Within G0W0 from r²SCAN, ReW₂Hf [Fm-3m] is found to have a lifetime of electrons at 2 eV by G0W0 of 10.7 fs, an inelastic mean free path of electrons at 2 eV by G0W0 of 4.6 nm, an inelastic mean free path of electrons at 5 eV by G0W0 of 1.0 nm, a lifetime of holes at 2 eV by G0W0 of 10.5 fs and an inelastic mean free path of holes at 2 eV by G0W0 of 4.8 nm.
Within PBE0, CaZn3Se3Te [R3m] is found to have a theoretical smallest direct gap of 2.406 eV.
Within r2SCAN, Sr6SnO8 [Fm-3m] is found to have a field gradient Vzz (Sr) of 8.59 ×10²¹ V/m², a field gradient's asymmetry (Sr) of 0.69, a quadrupole coupling size (Sr) of 63.4 MHz, a highest NQR line (Sr) of 10.1 MHz and a field gradient Vzz (Sn) of 0.00 ×10²¹ V/m².
Within r2SCAN, CsNdNb2O7 [Pmc21] is found to have a bulk over shear modulus of 1.84, a longitudinal sound speed of 4.77 km/s, a transverse sound speed of 2.68 km/s, a mean sound speed of 2.98 km/s, a Debye temperature of 357 K and a minimum lattice thermal conductivity of 0.91 W/(m K).
Within rVV10, WTiS₂Te₂ [P3m1] is found to have a density of states within about 0.2 eV of the Fermi level of 0.421 states/eV per atom.
Within r²SCAN+rVV10, I41/amd Sn(110) on Pnma Bi2S3(100) is found to have a shortest distance across of 2.67 Å.
Within HSE06, the V_O–F_O complex in α-Al₂O₃ is found to have a transition level above valence band (0/-1) of 7.07 eV and a transition level below conduction band (0/-1) of 1.04 eV.
Ba3CaBi2O9 [P-3m1] was studied in r2SCAN, where its electron mass (in the ab plane) equals 0.24 m_e and its electron mass (along c) equals 0.29 m_e.
Within r2SCAN, half-Heusler IrTiSb [F-43m] (at T = 600 K) is found to have a frequency below which heat is carried (50%) of 68 cm-1 and a frequency below which heat is carried (90%) of 135 cm-1.
Ga₂IrCr(1 1 0) surface [Fm-3m] (t_film = 8.5 Å) was studied in HSE06, where its work function equals 4.9 eV.
Al₇Pd₅Y [Imm2] was studied in r2SCAN, where its colour CIELAB (L*) equals 79, its colour CIELAB (a*) equals 3, its colour CIELAB (b*) equals 9 and its colour CIELAB (C*) equals 10.
In the lab, GaY3O6 (Cmc21) shows a linear thermal expansion coefficient of 10.7 10⁻⁶/K (polycrystal, 69.98% dense, 295 to 1273 K, dilatometry). GaY₃O₆ [Cmc2₁] was studied in r2SCAN, where its mean linear thermal expansion at 300 K equals 8.1 ppm/K, its mean linear thermal expansion from 300 to 1000 K equals 9.4 ppm/K, its fully quasi harmonic thermal expansion at 300 K equals 8.4 ppm/K, its mean Gruneisen parameter at 300 K equals 1.45, its thermal pressure at 300 K equals 3.6 MPa/K and its zero point swelling equals 0.67 % of volume.